Computed values

| crystal | space group | system | method | average volume per atom [Å³ per atom] | lab value |
|---|---|---|---|---|---|
| Sn4Ga3CuBa2 | P-4m2 | - | DFT (r2SCAN) | 26.3 | - |
| NiMnZr8 | C2/m | 2 + 2 superlattice | MACE-MPA-0 (machine-learned potential) | 20.5 | - |
| Ag5Se2Cl | C2/m | - | hybrid DFT (HSE06) | 22.7 | - |
| InAs | - | - | HSE06+D3 | 27.3 | volume 27.79 Å³/atom (diffraction) |